First-principles data

With HSE06+D3, we obtain for 2H-SnS2 ((10-10)-plane biaxial strain: +0.8%) a c of 6.125 angstrom, a ρ_calc of 4.276 g/cm^3, an average nearest-neighbor distance ⟨d_NN⟩ of 2.551 angstrom, a shortest Sn–X distance (X in the first shell) of 2.551 angstrom, a maximum first-shell bond length around tin of 2.565 angstrom and a strain component in the direction normal to (10-10) of -0.240 %. When unstrained SnS2 (P-3m1) is measured, c = 5.899 Å (powder, X-ray diffraction) and the density is 4.5 g/cm³ (288 to 298 K). Calculations on a (11-1)-oriented surface of monoclinic Mg3PdO2(BO3)2 (C2/m) (outermost layer O, subsurface 2 O) with DFT (r2SCAN) yield an energy of filled surface states above the top of the valence band of 0.58 eV, a surface LUMO depth below the bulk conduction band minimum of 0.64 eV and a directionally averaged tensile surface stress of 0.4 N/m. Calculations on rhombohedral Ti3Ru4Al (R-3m) with DFT (r2SCAN) yield a d_NN(Ti–Ru) of 2.59 angstrom and a d_NN(Ru–Al) of 2.64 angstrom. Calculations on Sn2Ta2O7 (Fd-3m) with DFT-PBEsol yield a heat of formation of -2.3 eV per atom. With DFT (r2SCAN), we obtain for Ni3Pt (Pnma) (remark: metallic, and in good metals electrons carry most of the heat) a Pugh ratio (K/G) of 2.36, a longitudinal acoustic velocity of 5.07 km s⁻¹, a shear wave velocity of 2.64 km s⁻¹, a mean acoustic wave velocity of 2.95 km s⁻¹, a Debye temperature of 384 K and a theoretical minimum κ_L of 1.1 W/(m K). With r²SCAN+rVV10, we obtain for amorphous Si47N43O10 at 2.877 g/cm³ (remark: a learned potential made the glass) a Cahill minimum lattice thermal conductivity at 300 K of 1.5 W/(m K), a Cahill–Pohl κ_min in the high-temperature limit of 2.2 W/(m K), a longitudinal acoustic (LA) sound velocity v_LA of 9.32 km s⁻¹ and a shear wave speed of 5.49 km s⁻¹. With r²SCAN+rVV10, we obtain for La4GaBiN (Cmcm) a 11 component of the elastic stiffness tensor in Voigt notation of 105 GPa, a 12 component of the elastic stiffness tensor in Voigt notation of 45.0 GPa, a 13 component of the elastic stiffness tensor in Voigt notation of 28.4 GPa, a 22 component of the elastic stiffness tensor in Voigt notation of 86.8 GPa, a 23 component of the elastic stiffness tensor in Voigt notation of 45.2 GPa and a 33 component of the elastic stiffness tensor in Voigt notation of 105 GPa. With DFT (r2SCAN), we obtain for tetragonal HfIr4Zn2Ga (P4/mmm) an unscreened free-electron (Drude) plasma energy of 4.91 eV, an unscreened plasma energy (minimum over polarisation directions) of 4.78 eV, a ħω of the lowest plasmon of 19.21 eV, a solar absorptance of an opaque sample of 48 %, a daylight transmittance of a 10 nm film of 24 % and a width of the hyperbolic frequency range of 0.00 eV. With r²SCAN+rVV10, we obtain for tetragonal Mg3Hg2Se5 (I-4m2) an electron density-of-states effective mass of 0.15 m0, an effective conduction band density of states (300 K) of 1.5e+18 cm^-3, a gap to the next-higher conduction band of 1.97 eV, a hole effective mass of 0.87 m0, a hole DOS effective mass of 2.7 m0 and a valence-band effective DOS at 300 K of 1.1e+20 cm^-3. With r²SCAN+D3(BJ), we obtain for the (010) surface of Cu2CdGeSSe3 (Cm) (4.0 Å film) a surface energy γ of 0.6 J/m2. With r²SCAN + spin-orbit coupling, we obtain for CB electrons in orthorhombic Cu2SnSe2S (Cmc2_1) (remark: The undoped crystal's own electrons and holes change the coefficient by 10 μV/K or more up to 10¹⁸ per cm³ at 300 K, up to 10¹⁹ at 600 K and up to 10²⁰ at 900 K, and the second set's often at heavier doping and lower temperature too. Those values hang on the gap, and on giving electrons and holes the same relaxation time. r2SCAN usually makes a gap too narrow. HSE06 gives these bands a gap of 0.43 eV) a maximum power factor divided by relaxation time at 300 K of 9.3 ×10¹⁰ W/(m K² s), a maximum power factor divided by relaxation time at 600 K of 22 ×10¹⁰ W/(m K² s) and a maximum power factor divided by relaxation time at 900 K of 28 ×10¹⁰ W/(m K² s). With DFT (r2SCAN), we obtain for trigonal Ba2SrSi6O12N2 (P-3) (T/K = 600) a phonon thermal conductivity (κ_ph) of 1.9 W/(m K), a κ_L (isotopically pure) of 1.9 W/(m K), a lattice thermal conductivity at a grain size of 100 nm of 1.7 W/(m K), a phonon thermal diffusivity of 0.71 mm²/s, a C_V of 2.65 MJ/(m³ K) and a C_v-weighted anharmonic phonon linewidth as % of frequency of 3.5. Calculations on holes in the valence band of marcasite-type RuP2 with HSE06 + spin-orbit coupling yield a Seebeck coefficient S at T = 600 K and doping concentration 1e+18 cm⁻³ of 604 uV/K, a Seebeck coefficient S at T = 600 K and doping concentration 1e+19 cm⁻³ of 406 uV/K, a Seebeck coefficient S at T = 600 K and doping concentration 1e+20 cm⁻³ of 218 uV/K and a Seebeck coefficient S at T = 600 K and doping concentration 1e+21 cm⁻³ of 92 uV/K. With DFT (r2SCAN), we obtain for orthorhombic Sc6Pd5Ge (Immm) a heat of formation of -0.9 eV per atom. With HSE06+BSE, we obtain for monoclinic XeF3 (P2_1/c) a binding energy of the first direct exciton of 3.439 eV and an excitation energy of the lowest-lying bright excitonic state of 3.239 eV. With DFT (r2SCAN), we obtain for tetragonal VZrCrRu (P4mm) (cell parameters taken from TaZrCrRu) (remark: doubtful) a min. optical phonon freq. at Γ (imag. as negative) of 111.6 cm^-1.